Simulation summary

UBrClF in R3m by HSE -> theoretical smallest direct band-gap energy E_g,dir 2.73 eV
copper(II) hexafluoroantimonate in P-1 by r²SCAN+rVV10 -> hull distance 0.0 meV per atom, atomisation energy per atom 3.72 eV per atom, crystal density 4.66 g cm⁻³, heat of formation with spin-orbit effects included -2.360 eV per atom
bismuth sulfobromide in P2₁/m, 2D sheet, N = 2 layers by PET-OMat-S+D3(BJ) (machine-learned potential) -> cleavage energy E_cl 0.2 J m⁻²
ordered Mg₀.₇₅Hg₀.₂₅Te in P-43m, hydrogen interstitial by r²SCAN+rVV10 with HSE06 band edges -> (+1/-1) CTL above the VBM 1.32 eV, (+1/-1) CTL below the CBM 0.67 eV
NbPdPt in Imm2 by r²SCAN -> shortest Nb–Pt bond length 2.79 angstrom, shortest Pd–Pt bond length 2.80 angstrom
Sr₄Hf₀.₇₁₄Ti₂.₂₈₆O₁₀ in I4/mmm, random solid solution by r²SCAN -> formation energy per atom -3.4 eV per atom
ErLu2N3 in P-3m1 by r²SCAN -> in-plane (ab) hole effective mass 0.46 m_e, m_h* (∥ c) 0.47 m_e
DyNi₄Cd in F-43m by r²SCAN -> total magnetic moment without the 4f contribution 0.62 μB per formula unit, magnetization excluding 4f moments 0.086 T, spin polarization P at E_F (%, excl. 4f moments) -27
Ca2CoTeO6 in P21/c, In substituting for Ca, 1 in 8 by optPBE-vdW (remark: doubtful: it includes the strain energy of another functional's geometry) -> substitutional energy 4.6 eV
AgGaGeO₄ in I-4 by r²SCAN -> vibrational free energy at 50 K 65 meV per atom, vibrational free energy at 100 K 62 meV per atom, vibrational free energy at 200 K 49 meV per atom, vibrational free energy at 298 K 28 meV per atom, vibrational free energy at 600 K -72 meV per atom, vibrational free energy at 1000 K -259 meV per atom
Ca₂Al₃ in Immm by MACE-MPA-0 (machine-learned potential) -> frequency of the lowest Γ-point optical mode (negative values denote imaginary frequencies) 100.2 cm^-1
CaLa₃Bi₂ in P-4m2 by r²SCAN -> width of the magnon spectrum 301 meV, fastest spin-wave speed 46 km s⁻¹
NiCu₆Ga in I4/mmm by r²SCAN -> main component V_zz of the EFG tensor at Ni -4.75 ×10²¹ V/m², Ni quadrupolar asymmetry parameter η_Q 0.00, absolute value of the nuclear quadrupole coupling constant of nickel 18.6 MHz, maximum nickel nuclear quadrupole resonance (NQR) frequency 9.31 MHz, main component V_zz of the EFG tensor at Ga 2.18 ×10²¹ V/m², Ga quadrupolar asymmetry parameter η_Q 0.00
Ti₂CoPt₉ in P4/mmm by r²SCAN -> density of states at the Fermi level 0.57 per eV per atom
(110)-oriented ordered Sr₀.₈Ca₀.₂O surface in I4/m, 16.9 Å slab by r²SCAN -> surface energy per unit area 1.0 J m⁻²
In₂GaTeSe₂ in P3m1, uniaxial strain ε = -1.6% along [11-20] by rVV10 (remark: without LO-TO splitting) -> maximum zone-center phonon frequency (no LO-TO splitting) 240 cm^-1
lithium peroxide in C2/m, uniaxial strain ε = -2.4% along [010] by HSE -> theoretical E_gap 4.8 eV; vs expt.: unstrained LiO (P63/mmc): optical gap = 3.0 eV (powder, 295 K, UV/Vis diffuse reflectance)
Cs₇Np₃O₆Cl₁₂ in I-43d by r²SCAN+rVV10 -> shortest Np–O bond length 1.78 angstrom, shortest Np–Cl bond length 2.69 angstrom, shortest Cs–O bond length 3.11 angstrom, shortest Cs–Cl bond length 3.48 angstrom
La2NiIr in P21/m by r²SCAN -> CIELAB lightness L* 81, a* value -1, yellowness (b*) 4, C*_ab 4
uranyl chloride in Pnma, nitrogen at the oxygen position, Wyckoff position 4c at (0.33, 0.25, 0.29), chemical potentials set by the host's decomposition phases by r²SCAN with HSE06 band edges (remark: further charges may be stable) -> formation energy with the Fermi level at midgap 4.14 eV
C₉H₉ClO in Fdd2 by r²SCAN+rVV10 -> hull distance 173 meV per atom, atomisation energy per atom 4.89 eV per atom, crystal density 1.42 g cm⁻³
CsCdRuCl6 in C2 by r²SCAN+rVV10 -> electron effective mass m* 14.00 m_e
Zr₆Fe₂Au in Immm by r²SCAN -> DOS at the Fermi level (SOC included) 0.81 per eV per atom
La₁₀In₃Sb₃ in P-62m by r²SCAN -> absolute value of the nuclear quadrupole coupling constant of antimony 84.3 MHz, maximum antimony nuclear quadrupole resonance (NQR) frequency 22.8 MHz
PbRuTeO₆ in P312 by r²SCAN -> hull distance 5 meV per atom, atomisation energy per atom 4.35 eV per atom, crystal density 6.88 g cm⁻³, heat of formation with spin-orbit effects included -1.141 eV per atom
(110)-oriented ScTaRuFe surface in F-43m, 4.4 Å slab by r²SCAN -> surface energy per unit area 2.3 J m⁻²
Mg₁₅In in P-6m2 by r²SCAN -> plasma energy 5.90 eV, rms electron group velocity at E_F 9.04 ×10⁵ m/s, λ × ρ_0 13.6 ×10⁻¹⁶ Ω m², minimum plasma frequency 5.86 eV, ħω_p (max) 5.92 eV, ρλ along the most favorable axis 13.4 ×10⁻¹⁶ Ω m²
CaAu2InAl in P4/nmm by r²SCAN -> interband part of Im ε(ω) at a photon energy of 0.5 eV 110, interband part of Im ε(ω) at a photon energy of 0.75 eV 57, interband part of Im ε(ω) at a photon energy of 1 eV 32, interband part of Im ε(ω) at a photon energy of 1.25 eV 23, interband part of Im ε(ω) at a photon energy of 1.5 eV 19, interband part of Im ε(ω) at a photon energy of 2 eV 17
C12H15ClN4O7 in P-1 by r²SCAN+rVV10 -> number of electrons in occupied 2p states per C atom 2.4, C 2p-band center vs. VBM (occupied states) -5.69 eV, number of electrons in occupied 1s states per H atom 0.5, H 1s-band center vs. VBM (occupied states) -6.63 eV, number of electrons in occupied 2p states per O atom 4.8, O 2p-band center vs. VBM (occupied states) -3.57 eV
Ba₂Y₃S₆ in C2/m by r²SCAN+rVV10 -> second-order elastic constant C46 15.1 GPa
BaGa₄O₇ in Pmn2₁, nickel at the gallium position, 4b (0.25, 0.19, 0.48) by r²SCAN with HSE06 band edges -> emission FWHM at 300 K for hole capture in charge state -1 0.67 eV
CaLaPd4Ga2 in P-6m2 by TM (remark: doubtful: it includes the strain energy of another functional's geometry) -> formation energy per atom -0.7 eV per atom